First-principles data

| Crystal | Symmetry | System | Theory | Volume [Å³/atom] | experiment |
|---|---|---|---|---|---|
| bismuth oxyselenide | I4/mmm, tetragonal | -2.4% uniaxial strain along [100] | DFT-r2SCAN | 18.5 | unstrained Bi2O2Se (I4/mmm): volume = 18.49 Å³/atom (diffraction) |